{"formula": "monoclinic HfEuF7", "sg": "P2_1", "xc": "r2SCAN", "electrons per atom (filled shells, Eu 5d)": 0.9, "band centre from the valence band top (filled shells, Eu 5d) [eV]": -3.34, "electrons per atom (filled shells, Eu 4f)": 6.1, "band centre from the valence band top (filled shells, Eu 4f) [eV]": -0.54, "electrons per atom (filled shells, Hf 5d)": 1.4, "band centre from the valence band top (filled shells, Hf 5d) [eV]": -3.77}
{"formula": "tetragonal CoPbK2O4", "sg": "I-4", "xc": "r²SCAN+U", "site moments (Co) [μB]": 2.48, "site moments (O) [μB]": 0.05}
{"formula": "orthorhombic zinc orthostannate (Zn2SnO4)", "sg": "Cmmm", "xc": "PBE0", "remark": "without LO-TO splitting", "highest zone-center phonon frequency [cm⁻¹]": 677, "lab value": "Zn2SnO4 (inverse spinel, Fd-3m): highest zone-centre phonon = 667 cm⁻¹ (ceramic, 300 K, Raman spectroscopy)"}
{"formula": "monoclinic zirconia", "sg": "P2_1/c", "case": "nitrogen–magnesium complex (N_{O}–Mg_{Zr})", "xc": "r2SCAN", "remark": "Mg_Zr–N_O(+5) has rearranged away from the named sites; Mg_Zr–N_O(+5) may not be converged", "binding energy (positive if they attract) (Mg_Zr(0) + N_O(+5) → Mg_Zr–N_O(+5)) [eV]": 2.97}